Calculated properties

hexagonal Ni3Fe3SbAs2 (space group P-62m)
functional: SevenNet-0 (machine-learned potential)
remark: not the ground state
mean atomic volume: 14 Å3/atom

cubic nickel aluminum germanide (NiAlGe) (space group F-43m), pressure: 12 GPa
functional: N12
mean atomic volume: 13 Å3/atom

Mn0.25Rh0.75Sn2 (space group I4/mcm), random alloy
functional: r2SCAN meta-GGA
mean atomic volume: 20 Å3/atom

monoclinic Zn3Hg2Se3Te2 (space group Cm)
functional: r2SCAN meta-GGA
mean atomic volume: 28 Å3/atom

tetragonal NbRh2Al intermetallic (space group P4/mmm)
functional: r2SCAN+rVV10+SOC
mean atomic volume: 14 Å3/atom

cubic potassium bismuth telluride (K3BiTe3) (space group P2_13)
functional: r2SCAN+rVV10
mean atomic volume: 39 Å3/atom
expt.: volume 39.82 Å³/atom (diffraction)

rhombohedral Mo3Co3Ag intermetallic (space group R3m), pressure: 8 GPa
functional: MACE-MPA-0 (machine-learned potential)
mean atomic volume: 14 Å3/atom

Ir3Ge7-type Mo3Sb7
functional: B3LYP
mean atomic volume: 23 Å3/atom

rhombohedral indium gallium antimonide (InGa5Sb6) (space group R3), -2% equibiaxial strain in (0001)
functional: rMS-RPBEl
mean atomic volume: 29 Å3/atom

triclinic C14H15NO5 (space group P1)
functional: r2SCAN+rVV10
mean atomic volume: 9 Å3/atom
expt.: volume 8.97 Å³/atom (223 K, diffraction)

MgAg2TiS4 (space group I-42m)
functional: SevenNet-l3i5 (machine-learned potential)
mean atomic volume: 23 Å3/atom

triclinic MgCu6OF11 (space group P1)
functional: r2SCAN+U
mean atomic volume: 12 Å3/atom

orthorhombic indium gallium aluminum phosphide (InGaAl2P4) (space group Amm2)
functional: PET-OMat-S (machine-learned potential)
mean atomic volume: 22 Å3/atom

BaMgCu2P2 (space group P-3m1), -3% biaxial strain in the (10-10) plane
functional: DFT (PBEsol)
mean atomic volume: 18 Å3/atom

orthorhombic Ti3GeO (space group Cmcm)
functional: r2SCAN meta-GGA
mean atomic volume: 13 Å3/atom

monoclinic strontium magnesium iodide (Sr2MgI6) (space group C2/m)
functional: r2SCAN+rVV10
mean atomic volume: 42 Å3/atom

tetragonal SnGeS4 (space group I-4)
functional: PBEsol+D3
remark: doubtful: it relaxed to a cell whose proportions differ from the given one's by over 8%
mean atomic volume: 24 Å3/atom

NaNO2 (space group Imm2)
functional: rVV10
mean atomic volume: 13 Å3/atom
expt.: volume 13.00 Å³/atom (30 K, diffraction)

tetragonal FeRuRh2 intermetallic (space group I4/mmm)
functional: r2SCAN meta-GGA
mean atomic volume: 13 Å3/atom

LiClO4 (space group Pnma)
functional: r2SCAN meta-GGA
mean atomic volume: 12 Å3/atom
expt.: volume 11.91 Å³/atom (173 K, diffraction)

LiMgB4 (space group P6/mmm)
functional: r2SCAN meta-GGA
mean atomic volume: 9 Å3/atom

monoclinic In5N2PSb2 (space group Cm)
functional: SevenNet-l3i5 (machine-learned potential)
mean atomic volume: 25 Å3/atom

tetragonal La8NiRh5 intermetallic (space group I-4)
functional: r2SCAN meta-GGA
mean atomic volume: 26 Å3/atom

tetragonal Sc3Rh2Zn intermetallic (space group P4/mmm)
functional: r2SCAN meta-GGA
mean atomic volume: 17 Å3/atom